[r2SCAN meta-GGA] MnNi7 (space group Fm-3m), (110) surface: vacuum work function = 4.5 eV
[HSE06 hybrid DFT] Ca3LaP3 (space group P213, no. 198): calculated E_g = 1.9 eV
[OFR2] Nb4Mo (space group I4/m), +1% biaxial strain in the (001) plane: average DOS within approximately ±0.2 eV of the Fermi level = 1.107 states/eV per atom, strain energy = 2.190 meV/atom, average in-plane stress (tensile positive) = 2.644 GPa
[HSE06 + spin-orbit coupling] InPSSe3 (space group P1, no. 1), mobile electrons: Seebeck coefficient α for a doping density of 1e+18/cm³ at 900 K = -646 μV/K, Seebeck coefficient α for a doping density of 1e+19/cm³ at 900 K = -449 μV/K, Seebeck coefficient α for a doping density of 1e+20/cm³ at 900 K = -259 μV/K, Seebeck coefficient α for a doping density of 1e+21/cm³ at 900 K = -113 μV/K
[r2SCAN meta-GGA] O8Si3Sn (space group C2/m, no. 12): Debye temperature from elastic wave velocities = 932.9 K
[HSE06 + spin-orbit coupling] F6SnTi (space group C2/c, no. 15), p-type transport: Seebeck coefficient α for a doping density of 1e+18/cm³ at 900 K = 768 μV/K, Seebeck coefficient α for a doping density of 1e+19/cm³ at 900 K = 570 μV/K, Seebeck coefficient α for a doping density of 1e+20/cm³ at 900 K = 372 μV/K, Seebeck coefficient α for a doping density of 1e+21/cm³ at 900 K = 178 μV/K
[r2SCAN+rVV10] C16H24O6 (space group P-1, no. 2): cell volume per atom = 8 Å^3/atom; vs lab value: volume = 9.09 Å³/atom (295 K, diffraction)
[DFT (PBEsol)] BaBiHgNa (space group F-43m, no. 216): m_e* = 0.15 m_0
[r2SCAN+rVV10] CdTe0.9Se0.1 (space group P63mc, no. 186), random solid solution: heat of mixing = 3.7 meV/atom, regular-solution coefficient of the mixing energy = 0.083 eV per shared site, ρ_calc = 5.75 g cm⁻³, unit-cell volume increase over the Vegard value = -0.1 %
[r2SCAN+rVV10] cubic YMg(100)/hexagonal SrAgP(10-10) stack (remark: this method failed a lab check: work of separation): work per unit area to separate the interface into two free surfaces = 1.65 J/m²
[r2SCAN+rVV10 with HSE06 band edges] cubic ZnTe(110) deposited on tetragonal AgGaS2(101): valence-band offset (film minus the substrate) = 0.64 eV, conduction-band offset (film minus the substrate) = 0.40 eV
[HSE06 hybrid DFT] PSbSnSr2 (space group P21/m, no. 11): calculated minimum direct energy gap = 1.23 eV, calculated energy gap including spin-orbit interaction = 0.82 eV, calculated lowest direct bandgap including spin-orbit interaction = 1.19 eV
[r2SCAN meta-GGA] NiSi/Si(100) Schottky junction, with Li segregated at the interface: specific interfacial energy = 1.17 J/m²
[r2SCAN meta-GGA] gamma-CK2O3: formation energy from the elements = -1.9 eV per atom; vs lab value: formation enthalpy = -1151 kJ/mol, or -1.988 eV/atom (298 K, compiled standard value)
[r2SCAN+rVV10] BaBr6K2Mg (space group P21/c, no. 14): calculated minimum direct energy gap = 5.07 eV
[r2SCAN meta-GGA] OTi2 (space group Pnnm, no. 58): 400–700 nm absorption cross section per volume of a sphere in water in the small-particle limit = 12 μm²/μm³, 700–1350 nm absorption cross section per volume of a sphere in water in the small-particle limit = 4.4 μm²/μm³